Compound  Space group  Case  observed  Theory  Remark  Result
C15 YbNi2  -  -  -  r2SCAN  -  Fermi-level density of states g(EF) in the presence of SOC 2.73 per eV per atom
Mg2PdO4  Cmmm  -  -  r2SCAN  -  lowest Γ-point phonon frequency excluding acoustic modes (imaginary reported as negative) 169.2 cm^-1; directionally averaged lattice thermal conductivity κL at 300 K 25.52 W m⁻¹ K⁻¹; average κL at 300 K (isotopically pure) 27.01 W m⁻¹ K⁻¹
Zr2N  P-3m1  -  -  r2SCAN  -  average Bader volume per Zr atom 17.7 Å3; average Bader volume per N atom 12.5 Å3
Pb7Cl2F12  P-6, no. 174  -  -  r2SCAN  -  computed change in the smallest direct energy gap per unit volumetric strain 2.84 eV; bulk modulus under hydrostatic loading 53.9 GPa
BaMg2Au  Cmcm  (001) surface, 4.2 Å film  -  PET-OMAD-S (machine-learned potential)  -  surface energy 0.65 J/m²
yttrium silver bismuth selenide (YAg2BiSe4)  P2/m, no. 10  -  -  r2SCAN  -  bulk modulus B0 61 GPa
LaPb3/c-BN(001) stack  -  -  -  r2SCAN  -  interfacial energy 3.20 J/m²
Sr4Pd3Cu intermetallic  Pmm2, no. 25  -  -  r2SCAN  -  Sr-4d N(EF) per eV per Sr atom 0.34; Pd-4d N(EF) per eV per Pd atom 0.080; Cu-3d N(EF) per eV per Cu atom 0.037
La8Zn2Sn intermetallic  C2/m, no. 12  -  -  r2SCAN  -  stiffness matrix element C11 50.6 GPa; stiffness matrix element C12 26.3 GPa; stiffness matrix element C13 38.1 GPa; stiffness matrix element C22 54.5 GPa; stiffness matrix element C23 24.5 GPa; stiffness matrix element C33 62.6 GPa
K2BaSnI6  R3  -  -  MACE-MPA-0 (machine-learned potential)  -  elastic stiffness coefficient c44 5.52 GPa; νH 0.361; longitudinal sound speed in the polycrystalline material 2.310 km/s; transverse sound velocity vt of the polycrystalline aggregate 1.078 km/s; Debye temperature ΘD from the average sound velocity 97.72 K
Ag2CuPO4  P1  -  -  r²SCAN shifted to the HSE06 gap  -  long-wavelength index of refraction 2.10; electronic part of the relative permittivity (εel) 4.42; n at 589 nm 2.34; Δn(λ → ∞) 0.157; optical birefringence at 589 nm 0.339; photon energy at which the direct absorption coefficient reaches 1 μm⁻¹ 2.22 eV
BaMgSiS4  P2_1/m, no. 11  n-type carriers  -  HSE06 with spin–orbit coupling  -  maximum S²σ/τ at 300 K 14 ×10¹⁰ W/(m K² s); maximum S²σ/τ at 600 K 28 ×10¹⁰ W/(m K² s); maximum S²σ/τ at 900 K 39 ×10¹⁰ W/(m K² s)
C2H12F6N6Ti  C2/m  -1.2% biaxial strain in the (001) plane  -  G0W0+BSE  -  binding energy of the first direct exciton 1.467 eV; n(589 nm) with excitonic effects 1.480
barium strontium calcium selenide (BaSrCa2Se4)  P2/m, no. 10  -  -  r²SCAN+rVV10  -  magnitude of CQ(Sr) 9.79 MHz; maximum strontium nuclear quadrupole resonance (NQR) frequency 1.61 MHz
inverse spinel Zn2SnO4  Imma  electrons  -  HSE06 with spin–orbit coupling  -  thermoelectric power (TEP) at 300 K with doping of 1e+18 per cubic centimetre -322 μV/K; thermoelectric power (TEP) at 300 K with doping of 1e+19 per cubic centimetre -142 μV/K; thermoelectric power (TEP) at 300 K with doping of 1e+20 per cubic centimetre -38 μV/K
Hf2Al  P63/mmc  -  -  r2SCAN  -  average Bader volume per Hf atom 19.0 Å3; average Bader volume per Al atom 21.2 Å3
Ru3PtNi2 intermetallic  P3m1, no. 156  -  -  PBEsol  -  lowest Γ-point phonon frequency excluding acoustic modes (imaginary reported as negative) 64.19 cm^-1
strontium yttrium copper selenide (SrYCuSe3)  P2_1/m, no. 11  (010) face, film 8.1 angstroms in thickness  -  r2SCAN  -  surface energy 0.75 J/m²
Na2SrMgBi2  Pmc21  -  -  r²SCAN+rVV10  -  enthalpy of formation -0.73 eV atom⁻¹
RbKCd2Br6  C2/c  -  -  r²SCAN+rVV10  -  computed energy gap 3.16 eV
strontium germanide (Sr5Ge3)  I4/mcm, no. 140  p-type carriers  -  r²SCAN with spin–orbit coupling  The undoped crystal's own electrons and holes change the coefficient by 10 μV/K or more up to 10²¹ per cm³ at 300 K, up to 10²¹ at 600 K and up to 10²¹ at 900 K, and the second set's often at heavier doping and lower temperature too. Those values, of which some even have their sign reversed, hang on the overlap, and on giving electrons and holes the same relaxation time. r2SCAN can close a real gap. HSE06 gives these bands no gap  maximum S²σ/τ at 300 K 1.4 ×10¹⁰ W/(m K² s); maximum S²σ/τ at 600 K 1.5 ×10¹⁰ W/(m K² s); maximum S²σ/τ at 900 K 0.63 ×10¹⁰ W/(m K² s)
rubidium platinum sulfide (Rb2PtS2)  Immm, no. 71  -  volume = 26.33 Å³/atom (diffraction)  PBEsol  -  atomic volume 25.6 Å3/atom
Ba2AgO2F2  I4/mmm, no. 139  -  -  r2SCAN  -  unscreened plasma frequency 3.11 eV; rms Fermi velocity ⟨v_F²⟩^(1/2) 8.87 ×10⁵ m/s; product of resistivity and mean free path 44.9 ×10⁻¹⁶ Ω m²; lowest free-carrier plasma energy 0.01 eV; largest principal plasma frequency 3.81 eV; ρλ along the most favorable axis 29.9 ×10⁻¹⁶ Ω m²
LiPr(SO4)2  P21/c  -  -  r2SCAN  -  Pr 5d orbital occupancy per atom 1.1; normalized first moment of the occupied Pr 5d projected density of states about the VBM -4.13 eV; S 3p orbital occupancy per atom 1.2; normalized first moment of the occupied S 3p projected density of states about the VBM -6.13 eV; O 2p orbital occupancy per atom 4.9; normalized first moment of the occupied O 2p projected density of states about the VBM -2.80 eV
wolframite-type GaTaO4  P2/c  +2% biaxial strain in the (001) plane  -  HSE06+BSE  -  binding energy of the first direct exciton 0.506 eV; n(589 nm) with excitonic effects 2.265
AlSb  F-43m  (100) surface, ending in half a plane of Al over Sb  -  r²SCAN+rVV10  -  computed Eg(surface) 0.85 eV
Zr4FeRh  P4/mcc  -  -  r2SCAN  -  average Bader charge of Zr 0.95 e; average Bader charge of Fe -1.87 e; average Bader charge of Rh -1.94 e
strontium zinc oxide (SrZnO2)  Pnma, no. 62  point defect Sr(Zn), optimal growth conditions for forming the defect  -  r²SCAN with HSE06 band edges  further charges may be stable  defect formation energy of the 0 charge state for EF at the valence band edge 1.58 eV
potassium vanadium oxide (KVO3)  Pbcm, no. 57  -  -  r2SCAN  without LO-TO splitting  top zone-centre optical mode 1001 cm^-1
Ba2SrAg3Bi4 intermetallic  P-4m2, no. 115  -  -  r²SCAN+rVV10  -  average Bader volume per Ba atom 30.6 Å3; average Bader volume per Sr atom 20.8 Å3; average Bader volume per Ag atom 26.4 Å3; average Bader volume per Bi atom 38.9 Å3
Ba4Ru3TaO12  R-3m  -  -  r2SCAN  -  O 2p orbital occupancy per atom 5.0; normalized first moment of the occupied O 2p projected density of states about the VBM -4.22 eV
erbium sulfide (ErS2)  P2_1/c, no. 14  temperature: 300 K  -  r2SCAN  -  lattice thermal conductivity along the a axis within a single 100 nm grain 1.7 W m⁻¹ K⁻¹; intragrain lattice thermal conductivity along b for a grain size of 100 nm 2.1 W m⁻¹ K⁻¹; intragrain lattice thermal conductivity along c for a grain size of 100 nm 1.9 W m⁻¹ K⁻¹